Calculated properties

At the DFT-r2SCAN level, monoclinic Cs₂NaFe₃O₆ (space group #4) shows a net magnetic moment μ of 0.00 μ_B/atom.

According to DFT-PBEsol, tetragonal TiCu (space group #123) (on the lattice of TiGa) has a net magnetic moment μ of 0.00 μ_B/atom.

At the DFT-r2SCAN level, hexagonal SrCaO₂ (space group #194) shows a net magnetic moment μ of 0.00 μ_B/atom.

At the DFT-r2SCAN level, hexagonal PtCuBe₅ (space group #187) shows a net magnetic moment μ of 0.00 μ_B/atom.

According to r²SCAN+rVV10, HfTiF8 (space group C2/c) has a net magnetic moment μ of 0.00 μ_B/atom.

At the DFT-r2SCAN level, tetragonal Sr(PF₆)F (space group #90) shows a net magnetic moment μ of 0.00 μ_B/atom.

According to r²SCAN+rVV10, tetragonal CdMn₂S₄ (space group #141) has a net magnetic moment μ of 0.00 μ_B/atom.

According to DFT-r2SCAN, HfSiO (space group P4/nmm) has a net magnetic moment μ of 0.00 μ_B/atom.

At the HSEsol level, rock salt rubidium iodide shows a net magnetic moment μ of 0.00 μ_B/atom.

According to DFT-PBEsol, hexagonal Pd₂SbAs (space group #187) has a net magnetic moment μ of 0.00 μ_B/atom.

At the DFT-r2SCAN level, Sr2RhH4 (space group I4/mmm) shows a net magnetic moment μ of 0.00 μ_B/atom.

According to PBE+U, 3R-copper(I) ferrite has a net magnetic moment μ of 0.00 μ_B/atom. Experiment gives CuFeO2 (R-3m) a saturation moment per atom of 1.25 μB (delafossite, rhombohedral, powder, in a saturating field, 8 K, pulsed-field magnetization).

According to r²SCAN+rVV10, orthorhombic Ra₇Ba₂Bi₂S₆ (space group #44) has a net magnetic moment μ of 0.00 μ_B/atom.

According to DFT-r2SCAN, cubic Li₂LaSn (space group #225) has a net magnetic moment μ of 0.00 μ_B/atom.

According to r²SCAN+U, orthorhombic NaVSi₂O₆ (space group #60) has a net magnetic moment μ of 0.00 μ_B/atom.

At the r²SCAN+rVV10 level, triclinic NaSrB₅O₉ (space group #1) shows a net magnetic moment μ of 0.00 μ_B/atom.

According to DFT-r2SCAN, orthorhombic Zr₃ON₃I (space group #63) has a net magnetic moment μ of 0.00 μ_B/atom.

At the DFT-r2SCAN level, monoclinic AlHS₂ (space group #9) shows a net magnetic moment μ of 0.00 μ_B/atom.

At the DFT-r2SCAN level, rhombohedral Cr₃MoS₆ (space group #148) shows a net magnetic moment μ of 0.00 μ_B/atom.

At the r²SCAN+rVV10 level, rhombohedral NaSn₂(AsO₄)₃ (space group #148) shows a net magnetic moment μ of 0.00 μ_B/atom.

According to r²SCAN+rVV10, cubic Cs₃SbS₃ (space group #198) has a net magnetic moment μ of 0.00 μ_B/atom.

According to DFT-r2SCAN, cubic CsSr₃GeCl₃ (space group #221) has a net magnetic moment μ of 0.00 μ_B/atom.

At the r²SCAN+rVV10 level, trigonal ScMgSbTe (space group #156) shows a net magnetic moment μ of 0.00 μ_B/atom.

According to DFT-r2SCAN, hexagonal YbCuAs (space group #194) has a net magnetic moment μ of 0.00 μ_B/atom.